crystal, symmetry, case, experiment, theory, remark, result
Ho3Pd4Ge4, Immm, -, -, r2SCAN, -, density 9.95 g/cm³; energy above competing phases -8 meV/atom; states at Fermi level 0.57 per eV per atom
Ni2MnBr6, C2/m, -, -, r2SCAN+U+rVV10, -, calculated least direct gap 2.17 eV
Na2CoS2, Ibam, -, -, r2SCAN and HSE06, -, strongest infrared line 265 cm-1; strongest infrared line's intensity 390 km/mol; total infrared intensity 1165 km/mol; highest polar longitudinal frequency 346 cm-1
orthorhombic Ag3Sn(100)/rhombohedral Al4C3(0001), -, -, -, r2SCAN+rVV10, this method failed a lab check: work of separation, work of separation 0.765 J/m²
LaIn2Ga, P4/mmm, -, -, r2SCAN, -, field gradient Vzz (La) 3.34 ×10²¹ V/m²; field gradient's asymmetry (La) 0.00; quadrupole coupling size (La) 16.6 MHz; highest NQR line (La) 3.56 MHz; field gradient Vzz (In) 10.8 ×10²¹ V/m²; field gradient's asymmetry (In) 0.25
tetragonal Cu2CdGeTe4(110)/orthorhombic Al4CO4(010), -, -, -, r2SCAN+rVV10, -, work of separation 0.76 J/m²; shortest distance across 1.89 Å; interface dipole -0.06 eV
FeB-type hafnium monosilicide, -, "V_Hf^{0} center, Hf-rich regime", -, r2SCAN, -, formation energy 3.65 eV
CsPdPu2S4, Cmcm, -, -, r2SCAN, -, states at the Fermi level per eV per atom of its element (Pd 4d) 0.60; states at the Fermi level per eV per atom of its element (Pu 6d) 0.070; states at the Fermi level per eV per atom of its element (Pu 5f) 1.46; states at the Fermi level per eV per atom of its element (S 3p) 0.16
SrSi(PO4)2, C2/m, -, -, r2SCAN, -, field gradient Vzz (P) -2.83 ×10²¹ V/m²; field gradient's asymmetry (P) 0.02
nickel titanate, R3c, -, "NiTiO3 (ilmenite, R-3): Néel temperature = 23.2 K, Curie-Weiss temperature = -13 K (dc susceptibility); NiTiO3 (R-3): highest magnon energy = 3.7 meV (at 2.4 K, by inelastic neutron scattering, on a single crystal)", r2SCAN+U, -, Neel temperature 19 K; mean field temperature 26 K; Curie Weiss temperature -29 K; magnon bandwidth 7.3 meV; fastest magnon speed 2.7 km/s; slowest magnon speed 1.6 km/s
LaAg6Zn6, Immm, -, -, r2SCAN, -, "electrons per atom (filled shells, La 5d) 2.8; band centre from the Fermi level (filled shells, La 5d) -2.21 eV; electrons per atom (filled shells, La 4f) 0.2; band centre from the Fermi level (filled shells, La 4f) -2.20 eV; electrons per atom (filled shells, Ag 4d) 9.8; band centre from the Fermi level (filled shells, Ag 4d) -5.09 eV"
beta-silicon carbide, -, Mo_Si center, -, r2SCAN with HSE06 band edges, -, unpaired electrons (charge +2) 0.00; unpaired electrons (charge +1) 1; unpaired electrons (charge 0) 2
Cu2MgSiSeS3, Cm, "N_S center, position 2a, x/a = 0.89, y/b = 0, z/c = 0.73", -, HSE06, further charges may be stable, transition level above valence band (0/-1) 0.69 eV; transition level below conduction band (0/-1) 2.00 eV
KLi2(OH)3, P21/m, -, -, r2SCAN+rVV10, -, "rms displacement at 298 K (K, a) 0.131 Å; rms displacement at 298 K (K, b) 0.130 Å; rms displacement at 298 K (K, c) 0.151 Å; rms displacement at 298 K (Li, a) 0.115 Å; rms displacement at 298 K (Li, b) 0.112 Å; rms displacement at 298 K (Li, c) 0.123 Å"
HfZr2Bi, I-4, -, -, r2SCAN, -, quadrupole coupling size (Bi) 155 MHz; highest NQR line (Bi) 25.8 MHz
Li5NBr2, Immm, p-type transport, -, HSE06+SOC, "The holes are so heavy that they may hop rather than move in bands, which the calculation assumes", Seebeck coefficient at 600 K (doping 1e+18 per cm³) 870 μV/K; Seebeck coefficient at 600 K (doping 1e+19 per cm³) 672 μV/K; Seebeck coefficient at 600 K (doping 1e+20 per cm³) 473 μV/K; Seebeck coefficient at 600 K (doping 1e+21 per cm³) 275 μV/K